DFT (r2SCAN) gives SrS$_{2}$O$_{7}$ (P$\bar{1}$, no. 2) a vibrational free energy (50 K) of 92 meV/atom, a vibrational free energy (100 K) of 89 meV/atom, a vibrational free energy (200 K) of 76 meV/atom, a vibrational free energy (298 K) of 56 meV/atom, a vibrational free energy (600 K) of -35 meV/atom and a vibrational free energy (1000 K) of -206 meV/atom.
r2SCAN with HSE06 band edges predicts that Er on K's site in KErO2 (R-3m) (remark: further charges may be stable) has a unpaired electrons outside 4f shells (charge +2) of 0.00 and a unpaired electrons outside 4f shells (charge +1) of 1.
PET-OMAD-S (machine-learned potential) predicts that PbSnTe2 (C2/m) has a volume of 32.2 Å³/atom.
DFT (r2SCAN) gives BaRhZn$_{3}$ (Pm$\bar{3}$m, no. 221) an interband ε2 (0.5 eV) of 4.2, an interband ε2 (0.75 eV) of 8.4, an interband ε2 (1 eV) of 7.5, an interband ε2 (1.25 eV) of 4.3, an interband ε2 (1.5 eV) of 4.9 and an interband ε2 (2 eV) of 7.9.
DFT (r2SCAN) gives the (1 0 0) facet of La$_{2}$Cu$_{2}$In (P4/mbm, no. 127) (terminated by La over Cu) an outer atoms move out from slab middle (La) of -0.18 Å.
DFT (r2SCAN) predicts that Fe$_{2}$As$_{3}$P (Pm, no. 6) has a nearest neighbours (Fe–P) of 2.26 Å and a nearest neighbours (Fe–As) of 2.33 Å.
DFT (r2SCAN) predicts that SrMg$_{2}$Au$_{2}$Ga$_{2}$ (R$\bar{3}$m, no. 166) has a states at the Fermi level per eV per atom of its element (Sr 4d) of 0.50, a states at the Fermi level per eV per atom of its element (Au 5d) of 0.070, a states at the Fermi level per eV per atom of its element (Ga 4s) of 0.032 and a states at the Fermi level per eV per atom of its element (Ga 4p) of 0.68.
GW (G0W0@r2SCAN) gives Ba3In2O6 (I4/mmm) a computed band gap of 2.51 eV. In experiments on Ba3In2O6 (I4/mmm), the band gap is 2.8 eV (tetragonal, powder).
r2SCAN and r2SCAN+rVV10 gives KAl$_{2}$(PO$_{4}$)$_{2}$(OH)·4H$_{2}$O (Pba2, no. 32) (remark: signs depend on the cell's orientation) a Pockels coefficient (r42) of -2.69 pm/V, a Pockels coefficient (r51) of -1.46 pm/V, a Pockels coefficient (r23) of -1.04 pm/V, a Pockels coefficient (r13) of -1.04 pm/V and a Pockels coefficient (r33) of -0.40 pm/V.
DFT (r2SCAN) gives La$_{2}$ZnSb$_{4}$ (P$\bar{4}$m2, no. 115) a shear modulus of 31 GPa and a Young's modulus of 78 GPa.
r2SCAN+rVV10 with HSE06 band edges predicts that a chromium dopant on an indium site in In$_{4}$As$_{3}$P (Pmm2, no. 25) (site 1b at 0 0.5 0.02, in the growth that favours it most) has a formation energy with Fermi level at valence band top (charge +1) of 1.78 eV, a formation energy with Fermi level at valence band top (charge 0) of 1.84 eV, a formation energy with Fermi level at valence band top (charge -1) of 2.50 eV and a formation energy with Fermi level at valence band top (charge -2) of 3.81 eV.
vdW-DF-cx gives A15 Nb$_{3}$Pt a formation energy of -0.41 eV/atom.
r2SCAN+rVV10 predicts that amorphous Ge29Sn12Si9Te50 (remark: a learned potential made the glass; this method failed its lab check; its conductivities tend to be low) has a Allen-Feldman thermal conductivity at 300 K of 0.154 W/(m K) and a thermal diffusivity at 300 K of 0.122 mm²/s.
hybrid DFT (HSE06) gives the vacancy–boron complex ($\mathrm{V_{Si}}$–$\mathrm{B_{Ge}}$) in zinc blende SiGe (F$\bar{4}$3m, no. 216) (an ordered alloy) a binding energy (positive if they attract) (Fermi level at the valence band's top) of 0.45 eV, a binding energy (positive if they attract) (Fermi level at mid-gap) of -0.16 eV, a binding energy (positive if they attract) (Fermi level at the conduction band's bottom) of -0.77 eV and a binding energy (positive if they attract) (between neutral defects) of 0.44 eV.
HSE06 + spin-orbit coupling gives holes in La3(TeO6)(BO3) (P63) (remark: The holes are so heavy that they may hop rather than move in bands, which the calculation assumes) a Seebeck coefficient at 600 K (doping 1e+18 per cm³) of 860 μV/K, a Seebeck coefficient at 600 K (doping 1e+19 per cm³) of 662 μV/K, a Seebeck coefficient at 600 K (doping 1e+20 per cm³) of 464 μV/K and a Seebeck coefficient at 600 K (doping 1e+21 per cm³) of 268 μV/K.
rMS-RPBEl predicts that PdNiCuSi (I$\bar{4}$m2, no. 119) has a volume of 12.0 Å³/atom.
r2SCAN+rVV10 with HSE06 band edges gives I4/mmm Sr$_{3}$Ti$_{2}$O$_{7}$ (001) deposited on I4$_{1}$/amd TiO$_{2}$ (112) a valence offset (film less substrate) of 2.87 eV and a conduction offset (film less substrate) of 2.73 eV.
r2SCAN + spin-orbit coupling predicts that holes in SrMg2Bi2 (P-3m1) (remark: The undoped crystal's own electrons and holes change the coefficient by 10 μV/K or more up to 10¹⁸ per cm³ at 600 K and up to 10¹⁹ at 900 K, and the second set's often at heavier doping and lower temperature too. Those values hang on the gap, and on giving electrons and holes the same relaxation time. r2SCAN usually makes a gap too narrow. HSE06 gives these bands a gap of 0.50 eV) has a Seebeck coefficient at 600 K (doping 1e+18 per cm³) of 462 μV/K, a Seebeck coefficient at 600 K (doping 1e+19 per cm³) of 290 μV/K and a Seebeck coefficient at 600 K (doping 1e+20 per cm³) of 121 μV/K.
DFT (r2SCAN) predicts that HfTiTa14 (Cmmm) has a unscreened plasma energy of free electrons of 6.11 eV, a least unscreened plasma energy over polarisations of 5.29 eV, a lowest plasmon of 21.25 eV, a plasmonic quality −ε1/ε2 at 633 nm of 0.93, a sunlight absorbed by an opaque piece of 31 % and a daylight through a 10 nm film of 48 %.
r2SCAN+DMFT at 600 K with a fixed double counting, paramagnetic predicts that MoMnAs$_{2}$ (P2$_{1}$/m, no. 11) (double counting: fixed, bands: r2scan, kelvin: 600) has a paramagnet's gap by DMFT of 0.0 eV, a paramagnet's largest lasting local moment along one axis by DMFT of 3.22 μB and a largest instantaneous local moment along one axis by DMFT of 3.46 μB.
DFT (r2SCAN) gives Hf4GaSnC2 (P-6m2) a plasma frequency of 4.28 eV, a rms Fermi velocity of 6.96 ×10⁵ m/s, a resistivity times mean free path of 18.9 ×10⁻¹⁶ Ω m², a lowest plasma frequency of 3.24 eV, a highest plasma frequency of 4.71 eV and a resistivity times mean free path along best axis of 16.2 ×10⁻¹⁶ Ω m².
DFT (r2SCAN) gives Sn$_{3}$Si$_{2}$ (Imma, no. 74) a volume of 28.6 Å³/atom.
r2SCAN+U gives Mn$_{2}$ZrSnO$_{6}$ (R3, no. 146) a vibrational free energy (50 K) of 61 meV/atom, a vibrational free energy (100 K) of 60 meV/atom, a vibrational free energy (200 K) of 51 meV/atom, a vibrational free energy (298 K) of 34 meV/atom, a vibrational free energy (600 K) of -56 meV/atom and a vibrational free energy (1000 K) of -230 meV/atom.
DFT (r2SCAN) predicts that ScHf$_{2}$Co$_{9}$ (R$\bar{3}$m, no. 166) has a resistivity times mean free path along worst axis of 19.8 ×10⁻¹⁶ Ω m² and a spin polarisation of current of 57 %.
AM05 gives SbSO (I4/mmm, no. 139) (+1% uniaxial strain along [110]) a lowest optical phonon at the zone centre (negative if imaginary) of 31.96 cm⁻¹.
DFT (r2SCAN) gives Ca$_{3}$C$_{3}$Se (P3m1, no. 156) a formation energy of -0.73 eV/atom.
DFT (r2SCAN) gives TiRuSi (Ima2) a resistivity times mean free path along worst axis of 70.2 ×10⁻¹⁶ Ω m².
r2SCAN+U predicts that BaMn2O3 (Immm) has an elastic constant (C11) of 146 GPa, an elastic constant (C12) of 86.8 GPa, an elastic constant (C13) of 71.3 GPa, an elastic constant (C22) of 184 GPa, an elastic constant (C23) of 89.1 GPa and an elastic constant (C33) of 200 GPa.
DFT (PBEsol) gives Pt$_{2}$Co$_{5}$Al$_{7}$ (P2/m, no. 10) a volume of 12.2 Å³/atom.
r2SCAN+rVV10 with HSE06 band edges gives WS2 on PtTe2 (remark: this method failed a lab check: barrier for holes) a hole barrier from the lower sheet into the upper of 1.260 eV.
DFT (r2SCAN) gives Nb6Cr5Al (Immm) a hydrostatic bulk modulus of 160 GPa.
DFT (r2SCAN) gives Li$_{8}$NbO$_{6}$ (P$\bar{1}$, no. 2) (at 300 K) a median free path (heat carriers) of 19 nm, a median speed (heat carriers) of 4.6 km/s and a median lifetime (heat carriers) of 3.6 ps.